Computed values

Q: What does G0W0 from r2SCAN give for KTaS4 (space group P1) (start: r²SCAN)?
A: The smallest direct energy gap from single-shot GW with r²SCAN orbitals and eigenvalues is 2.68 eV and the lowest direct bandgap relative to the fundamental bandgap (one-shot GW from r2SCAN) is 0.00 eV.

Task: estimate the r2SCANh result for Ag2MnCO2F5 (space group P-1, No. 2).
Answer: mean atomic volume 14.2 Å³ per atom

Q: What does HSE06 give for B2S3 (space group R-3c)?
A: The computed smallest direct band-gap energy Eg,dir is 2.15 eV and the computed SOC-corrected band gap is 2.11 eV.
Measurements on B2S3 (phase not stated) find a band gap of 3.7 eV.

Q: What does r2SCAN give for La2Ag2Zn15 (space group R-3m, No. 166)?
A: The spectral extent of optical hyperbolicity is 0.00 eV and the average interband dielectric loss factor ε″ over the 800–2500 nm band is 54.

Task: estimate the r2SCAN+rVV10 result for Cs2HgNp3S8 (space group R3m, No. 160).
Answer: heat of formation -1.40 eV per atom

Q: What does HSE06 give for Bi12HfO20 (space group I23, No. 197) (+2.4% biaxial strain in the (001) plane)?
A: The computed Eg (direct) is 3.831 eV.

Q: What does DD-RSH-CAM with spin-orbit coupling give for Bi4Au2O9 (space group P-421c, No. 114)?
A: The computed Eg^dir − Eg (DD-RSH-CAM) is 0.35 eV.

Q: What does r2SCAN give for MgNbN2 (space group I41/amd, No. 141)?
A: The heat of formation is -1.25 eV per atom.

Q: What does r2SCAN with HSE06 band edges give for Co on Bi's site in BaBiSbO6 (space group P-31c) (remark: further charges may be stable)?
A: The N_unpaired (q = +1) is 3, the N_unpaired (q = 0) is 2 and the N_unpaired (q = -1) is 1.

Task: estimate the HSE06 result for Nb substituting for Ta (next to 4 Ge and 1 Si) in Ta2V2GeSi (space group P4mm) (1 in 8).
Answer: DOS within ~0.4 eV of EF 0.397 states/eV per atom

Task: estimate the r2SCAN+rVV10 result for non-crystalline aluminum hafnium oxynitride (Al0.62Hf0.38O1.25N0.293) (remark: a learned potential made the glass; this method failed its lab check; its conductivities tend to be low).
Answer: thermal conductivity (Allen-Feldman, 300 K) 0.904 W/(m K) and coefficient of thermal diffusivity at 300 K 0.369 mm²/s

Task: estimate the HSE06 result for Ga2AlP3 (space group C222) (on the lattice of Ga2AlAs3).
Answer: computed Eg (direct) 2.139 eV

Q: What does r2SCAN+rVV10 give for Pnma Sr2Si(100) on F-43m BeSe(110)?
A: The W_sep is 0.565 J m-2, the shortest distance across the interface is 2.20 Å and the interface dipole potential step ΔV is -1.55 eV.

Task: estimate the r2SCAN result for Mg2Pd3O8 (space group C2/m, No. 12).
Answer: average electron effective mass 1.30 m0

Q: What does r2SCAN+U give for CoCrF6 (space group P-1, No. 2) (at 300 K)?
A: The lattice thermal conductivity κL of an individual 100 nm crystallite along the a axis is 6.3 W/(m K), the intragranular κ_lat along the b axis (grain size 100 nm) is 6.7 W/(m K) and the intragrain lattice thermal conductivity along c for a grain size of 100 nm is 8.7 W/(m K).

Q: What does HSE06 + SOC give for n-type carriers in normal spinel Mg2SnO4?
A: The maximum S²σ/τ at 300 K is 2.3 ×10¹⁰ W/(m K² s), the maximum S²σ/τ at 600 K is 6.4 ×10¹⁰ W/(m K² s) and the maximum S²σ/τ at 900 K is 11 ×10¹⁰ W/(m K² s).

Task: estimate the r2SCAN + SOC result for hole-type charge carriers in X2-Sc2SiO5 (space group C2/c, No. 15).
Answer: S (600 K, doping 1e+18 cm⁻³) 777 μV K⁻¹, S (600 K, doping 1e+19 cm⁻³) 578 μV K⁻¹, S (600 K, doping 1e+20 cm⁻³) 380 μV K⁻¹ and S (600 K, doping 1e+21 cm⁻³) 178 μV K⁻¹

Task: estimate the r2SCAN result for LaRh (space group P63/mmc).
Answer: plasma frequency 3.15 eV, r.m.s. Fermi speed 5.40 ×10⁵ m/s, bulk resistivity × electron mean free path 28.4 ×10⁻¹⁶ Ω m², smallest intraband plasma frequency 3.09 eV, max. plasma freq. 3.17 eV and best-axis ρλ 27.8 ×10⁻¹⁶ Ω m²

Q: What does HSE06 give for a random substitutional alloy of LuNbxTa1−xO4 (x = 0.5) (space group C2/c, No. 15)?
A: The separation between the VBM and the conduction-band edge close to wave vector (0.01, 0.2, 0.35) is 5.37 eV, the Ec(k) − E_VBM at zone-boundary k = (0, 1, 0) is 5.40 eV, the separation between the VBM and the conduction-band edge close to wave vector (0.2, 1, −0.14) is 5.46 eV and the separation between the VBM and the conduction-band edge close to wave vector (0.59, 0, −0.61) is 5.56 eV.

Q: What does HSE06 give for ZnTiF6 (space group R-3, No. 148)?
A: The computed band gap is 6.55 eV.

Task: estimate the HSE06 result for SrO2 (space group Immm) (-1% uniaxial strain along [100]).
Answer: mean atomic volume 15.3 Å³ per atom
Experimentally, unstrained SrO2 (I4/mmm) has a volume of 13.76 Å³/atom (diffraction).

Q: What does r2SCAN give for Ni10Ga6B (space group P-31m, No. 162)?
A: The g(EF) is 0.38 per eV per atom.

Task: estimate the HSE06 result for PrScS3 (space group Pnma) (remark: 4f levels left out).
Answer: computed band gap 2.87 eV

Q: What does PBEsol give for Pb3O4 (space group Pbam, No. 55) (+1% biaxial strain in the (001) plane, other dimensions held)?
A: The direction-averaged hole mass mh (harmonic mean) is 0.472 m0, the strain energy per atom is 0.911 meV/atom and the average in-plane normal stress (+ tensile, − compressive) is 0.839 GPa.

Q: What does r2SCAN give for alpha-Al?
A: The bulk modulus B is 95 GPa.
In the lab, it shows a bulk modulus of 72 GPa (approximate value).

Q: What does r2SCAN give for TiGe (space group Cmcm)?
A: The g(EF) is 0.45 per eV per atom.

Task: estimate the r2SCAN result for A15 Nb3Pb (space group Pm-3n, No. 223).
Answer: CIE L* 79, redness (a*) 2, b* value 1 and C* (CIELAB color) 2

Q: What does r2SCAN give for SiPS (space group Pbam, No. 55)?
A: The computed band gap is 1.43 eV.

Q: What does r2SCAN give for Os4Al13 (space group C2/m, No. 12)?
A: The optical dielectric constant (real part, 633 nm) is 12 and the imaginary permittivity ε″ at 633 nm is 8.0.

Q: What does HSE06 give for La2CuPtO6 (space group P21/c, No. 14)?
A: The computed band gap is 2.19 eV.

Q: What does r2SCAN give for LaFeGe (space group P4/nmm, No. 129)?
A: The La-site Vzz is 4.39 ×10²¹ V/m², the (Vxx − Vyy)/Vzz at the La site is 0.39, the unsigned quadrupole coupling constant (QCC) of La is 21.9 MHz, the highest NQR transition frequency for La is 4.61 MHz, the Fe-site Vzz is 1.05 ×10²¹ V/m² and the (Vxx − Vyy)/Vzz at the Fe site is 0.08.

Q: What does r2SCAN give for Li16Ta2ON8 (space group R-3, No. 148)?
A: The mh (∥ ab) is 5.6 m0 and the hole eff. mass (c direction) is 3.6 m0.